Simulation summary

formula  symmetry  system  method  volume [A^3/atom]  measured
Ir2PtCuAl2  C2  -  PET-OMat-S (machine-learned potential)  14  -
CrMoP2  P-6m2  m/n superlattice, m = 2, n = 2  r²SCAN  13  -
Ir9HgAl8  P4/nmm  -  r²SCAN  14  -
In2GeSe4  I222  -  r²SCANh  31  -
MnCo5Ga4  R-3m  -  r²SCAN  12  -
Hg3ZnS2Te2  Pmm2  +1.2% (001) biaxial strain  r²SCAN+D3(BJ)  28  -
TbAl3  R-3m  -  r²SCAN  19  -
Zr4Ir2Co  R-3m  at a pressure of 8 GPa  r²SCAN  18  -
low-temperature argyrodite Cu8GeS6  -  -  r²SCAN  16  volume 16.14 Å³/atom (diffraction)
Li2PtCl6  Fm-3m  -  SevenNet-0+D3(BJ) (machine-learned potential)  22  -
HfSiO4  I41/amd  -  HSE06  11  volume 10.73 Å³/atom (diffraction)
FrRa2Ni2F9  R3m  -  r²SCAN+U  16  -
Sc3Ga2Al3P8  Cmm2  +0.8% biaxial strain in the (001) plane  r²SCAN  23  -
YAgMgTe3  R3m  -  r²SCANh  33  -
CaRu4P3  P4/mmm  -  r²SCAN  15  -
BaCu2InSe3S  Cm  -1.5% [010] uniaxial strain  PET-MAD-S 1.6 (machine-learned potential)  25  -
CdHg3STe3  Amm2  -  Stillinger-Weber (force field)  31  -
ScInBiO2  I4mm  -  r²SCAN  18  -
Sm3Si6N11  P4bm  -  r²SCAN  12  -
Mn2Sn  Pnma  -  r²SCAN  17  Mn2Sn (P63/mmc): volume 15.23 Å³/atom (diffraction)
YBi15O24  Pm  -  r²SCAN+rVV10  16  -
RbRuCl6  Cccm  -  r²SCAN+rVV10  28  -
Ta3Ni  Pm-3n  -  PET-OMat-S (machine-learned potential)  16  -
hexagonal Ni2In  P63/mmc  -  OFR2  13  volume 13.56 Å³/atom (diffraction)